Simulation summary

## orthorhombic Ca₂Pt₃Ge₅ in #36
DFT (r2SCAN) results
calculated SOC-corrected band gap: 0.00 eV

## monoclinic HfTi₄Os in #12
DFT (r2SCAN) results
calculated SOC-corrected band gap: 0.00 eV

## ZnSe0.927O0.073 in F-43m, random alloy
hybrid DFT (HSE06) results
calculated SOC-corrected band gap: 1.82 eV
calculated band gap bowing parameter: 6.93 eV
E_g bowing b including spin-orbit effects: 7.16 eV

## Hf3Rh4Al in P4/mmm
DFT (r2SCAN) results
calculated SOC-corrected band gap: 0.00 eV

## orthorhombic Ta₂Nb₃Mo in #65
DFT (r2SCAN) results
calculated SOC-corrected band gap: 0.00 eV

## orthorhombic CoPd₂Te₂ in #72
DFT (r2SCAN) results
calculated SOC-corrected band gap: 0.00 eV

## tetragonal SrAu₂Zn₉ in #141
DFT (r2SCAN) results
calculated SOC-corrected band gap: 0.00 eV

## Td-TaIrTe₄
hybrid DFT (HSE06) results
calculated SOC-corrected band gap: 0.00 eV

## CaNi4SbAs2 in P4/mmm
DFT (r2SCAN) results
calculated SOC-corrected band gap: 0.00 eV

## cubic Lu₃Os₄Si₁₃ in #223
DFT (r2SCAN) results
calculated SOC-corrected band gap: 0.00 eV

## MnPdPt2 in P4/mmm
DFT (r2SCAN) results
calculated SOC-corrected band gap: 0.00 eV

## Ag0.5Cu0.5InSe2 in I-42d, random alloy
hybrid DFT (HSE06) results
calculated SOC-corrected band gap: 0.79 eV
calculated band gap bowing parameter: 0.09 eV
measured: Ag0.5Cu0.5InSe2 (alloy, I-42d): band gap 1.14 eV (film, optical absorption)

## orthorhombic AgTeSe₂ in #31
hybrid DFT (HSE06) results
calculated SOC-corrected band gap: 0.00 eV

## monoclinic La₇CoAu₂ in #15
DFT (r2SCAN) results
calculated SOC-corrected band gap: 0.00 eV

## orthorhombic Sr₃Mg₂Au₃Sn in #38
DFT (r2SCAN) results
calculated SOC-corrected band gap: 0.00 eV

## Cs3Ce3PuSe8 in R-3m
r2SCAN+rVV10 results
calculated SOC-corrected band gap: 0.00 eV

## ScRhPo in F-43m
hybrid DFT (HSE06) results
calculated SOC-corrected band gap: 0.00 eV

## Sc4Pt3Zn in R-3m
DFT (r2SCAN) results
calculated SOC-corrected band gap: 0.00 eV

## Cu₂CdSiSe₂.₅S₁.₅ in #31, random solid solution
hybrid DFT (HSE06) results
calculated SOC-corrected band gap: 1.81 eV
calculated band gap bowing parameter: 0.18 eV

## trigonal SnTe₂ in #164
r2SCAN+rVV10 results
calculated SOC-corrected band gap: 0.00 eV

## tetragonal BaAg₂BiSb in #129
hybrid DFT (HSE06) results
calculated SOC-corrected band gap: 0.00 eV

## Hf₀.₆₃₃Ti₀.₃₆₇S₃ in #11, random solid solution
hybrid DFT (HSE06) results
calculated SOC-corrected band gap: 1.59 eV
calculated smallest valence-to-conduction band separation at the same k-point: 1.62 eV
calculated band gap bowing parameter: 0.29 eV

## monoclinic CaPt₂Al₃ in #12
DFT (r2SCAN) results
calculated SOC-corrected band gap: 0.00 eV

## rhombohedral Y₃Au₄ in #148
DFT (r2SCAN) results
calculated SOC-corrected band gap: 0.00 eV